DFT results

* omeiite (OsAs2) in Pnnm: r2SCAN+rVV10 cell length a 5.410 Å, cell parameter along the b axis 6.193 Å, lattice parameter c 3.028 Å [lab value: a = 5.412, b = 6.19, c = 3.013 Å (diffraction, on the paper's own axes)]
* tetragonal NaCuHgSnS4 in I-4: r2SCAN meta-GGA softest optical mode frequency at q = 0 (negative if unstable) 41.50 1/cm
* tetragonal MgScTa in I4mm: DFT (PBEsol) C13 42.88 GPa, C33 129.3 GPa, C44 47.08 GPa, VRH Poisson's ratio 0.317, polycrystalline longitudinal sound velocity 4.207 km s⁻¹, shear sound speed (polycrystalline) 2.179 km s⁻¹
* C4H8N2O2S in P-1: r2SCAN+rVV10 bulk/shear modulus ratio 3.10, P-wave velocity VP 3.60 km s⁻¹, transverse wave speed cT 1.71 km s⁻¹, average sound speed v_avg 1.92 km s⁻¹, Debye temperature (ΘD) 274 K, minimum lattice thermal conductivity κ_min 0.89 W/m·K
* monoclinic alumina in C2/m, argon interstitial migration, θ-phase, net charge 0: HSE06 hybrid DFT migration energy barrier along the [0 1 0] direction 0.36 eV
* cubic LiTiRhGe in F-43m: DFT (PBEsol) E_form -0.76 eV per atom
* triclinic C10H10Cl6CoN2 in P-1: r2SCAN+rVV10 electron effective mass mn* (density of states) 9.5 m_e, electron effective density of states (Nc) at 300 K 7.3e+20 cm^-3, separation between the lowest conduction band and the next one of the same spin 0.07 eV, energy separation to the opposite-spin conduction band minimum 0.02 eV, effective hole mass for density of states calculations 16 m_e, valence band effective density of states Nv at 300 K 1.6e+21 cm^-3
* FePt(100)/hexagonal BN(0001) interface: r2SCAN+rVV10 (remark: this method failed a lab check: work of separation) work of separation (WoS) 0.70 J/m²
* orthorhombic Pr2USe5 in Pnma: r2SCAN+rVV10 ⟨q_Bader⟩(Pr) 1.88 e, ⟨q_Bader⟩(U) 1.98 e, ⟨q_Bader⟩(Se) -1.15 e
* triclinic Er2Cu(SO4)2(TeO3)2 in P-1: r2SCAN and HSE06 highest polar LO phonon frequency 1252 1/cm
* Co5Al4Si in P4/mmm, (001) surface, ending in Co over Si and, on the other side, ending in Al over Co, Al, Co, Al and Co: r2SCAN meta-GGA mean surface energy γ 2.58 J/m², mean tensile surface stress τ (in-plane average) 1.5 N/m
* Ta(110)/ZnAs2(100) interface: r2SCAN+rVV10 shortest nearest-neighbor distance across the interface 2.54 Å, interface dipole Δ 0.795 eV
* orthorhombic Rb2Mg3GeAs4 in C222: r2SCAN+rVV10 E_form -0.67 eV per atom
* orthorhombic Pd8Cu2Se in Immm: r2SCAN meta-GGA average Bader volume per Pd atom 15.9 Å3, average Bader volume per Cu atom 11.5 Å3, average Bader volume per Se atom 14.6 Å3
* monoclinic Tl2Cu2US4 in C2/m: r2SCAN meta-GGA net magnetic moment μ 0.22 μ_B/atom
* triclinic SrAg2ZnF8 in P-1: r2SCAN meta-GGA electron effective mass mn* (density of states) 9.3 m_e, electron effective density of states (Nc) at 300 K 7.2e+20 cm^-3, separation between the lowest conduction band and the next one of the same spin 0.01 eV, mh* 8.9 m_e, effective hole mass for density of states calculations 10 m_e, valence band effective density of states Nv at 300 K 8.5e+20 cm^-3
* hexagonal CaCu2Al3 in P6/mmm: PET-OMAD-S (machine-learned potential) incompressibility 80 GPa
* cubic Zr4Mn7Ge6 in Im-3m: r2SCAN meta-GGA n(Zr 4d) per atom summed over filled states 3.2, occupied Zr 4d band center relative to the Fermi level -2.32 eV, n(Mn 3d) per atom summed over filled states 5.7, occupied Mn 3d band center relative to the Fermi level -2.54 eV, n(Ge 4s) per atom summed over filled states 1.4, occupied Ge 4s band center relative to the Fermi level -9.25 eV
* K3Ag3Ta2Se8 in C2/c: r2SCAN+rVV10 ⟨q_Bader⟩(K) 0.84 e, ⟨q_Bader⟩(Ag) 0.22 e, ⟨q_Bader⟩(Ta) 1.76 e, ⟨q_Bader⟩(Se) -0.84 e
* La2Ti2SiO9 in C2/m, Si vacancy, in the growth that favours it most: r2SCAN with HSE06 band edges E_f(q = -3, EF = E_VBM) 11.47 eV, E_f(q = -4, EF = E_VBM) 14.02 eV
* tetragonal CrRhGeO6 in P42nm: r2SCAN+U Fermi-level DOS projected onto Cr 3d orbitals (per eV per Cr atom) 0.14, Fermi-level DOS projected onto Rh 4d orbitals (per eV per Rh atom) 0.20, Fermi-level DOS projected onto Ge 4s orbitals (per eV per Ge atom) 0.001, Fermi-level DOS projected onto Ge 4p orbitals (per eV per Ge atom) 0.002, Fermi-level DOS projected onto O 2p orbitals (per eV per O atom) 0.054
* alpha-magnesium orthogermanate, interstitial germanium: r2SCAN with HSE06 band edges emission bandwidth at 300 K for electron capture by a center of charge +3 0.73 eV
* rhombohedral Li3Cd20SbSe24 in R3: r2SCAN+rVV10 net magnetic moment μ 0.00 μ_B/atom
* orthorhombic InGaSe2 in Pmma, 2D slab, 1 layer thick: rVV10 E_form -0.43 eV per atom
* tetragonal CaAu3BiF2 in P4mm: r2SCAN meta-GGA average volume per atom 18.6 Å3/atom
* rhombohedral barium titanate: DFT (PBEsol) softest optical mode frequency at q = 0 (negative if unstable) 163.4 1/cm, average lattice thermal conductivity at 300 K 6.123 W/m·K, lattice thermal conductivity perpendicular to the c axis at 300 K 6.181 W/m·K, lattice contribution to the c-axis thermal conductivity at 300 K 6.008 W/m·K, directionally averaged lattice thermal conductivity at 300 K without isotope scattering 6.147 W/m·K [lab value: BaTiO3 (P4mm): thermal conductivity 0.048 W/(cm K) (polycrystal, 300 K), thermal conductivity 3.9 W/(m K) (single crystal, in the basal plane, 295 K, frequency-domain thermoreflectance), thermal conductivity 2.7 W/(m K) (single crystal, along c, 295 K, scanning thermal microscopy)]
* tetragonal BaPd3As in P4/nmm: r2SCAN meta-GGA interband part of Im ε(ω) at a photon energy of 3 eV 11, interband part of Im ε(ω) at a photon energy of 5 eV 5.4
* monoclinic BaAg2GeSeS3 in Cm, p-type conduction: r2SCAN + spin-orbit coupling (remark: The undoped crystal's own electrons and holes change the coefficient by 10 μV/K or more up to 10¹⁸ per cm³ at 900 K, and the second set's often at heavier doping and lower temperature too. Those values hang on the gap, and on giving electrons and holes the same relaxation time. r2SCAN usually makes a gap too narrow. HSE06 gives these bands a gap of 1.44 eV) maximum S²σ/τ at 300 K for abs(S) ≥ 100 μV/K 3.1 ×10¹⁰ W/(m K² s), maximum S²σ/τ at 600 K for abs(S) ≥ 100 μV/K 8.5 ×10¹⁰ W/(m K² s), maximum S²σ/τ at 900 K for abs(S) ≥ 100 μV/K 20 ×10¹⁰ W/(m K² s)
* Sc3In2N5 in C2/m: WC calculated band gap 1.37 eV
* rhombohedral bismuth scandate in R3c, nitrogen incorporated on the oxygen sublattice: r2SCAN with HSE06 band edges (remark: further charges may be stable) emission bandwidth at 300 K for electron capture by a center of charge 0 0.57 eV
* triclinic MnIn2CrO6 in P1: r2SCAN+U incompressibility 179 GPa
* rhombohedral HfH2S in R3m, evaluated at temperature T = 300 K: r2SCAN meta-GGA median mean free path of heat-carrying phonons 110 nm, median group velocity of heat-carrying phonons 3.0 km s⁻¹, median relaxation time of heat-carrying phonons 29 ps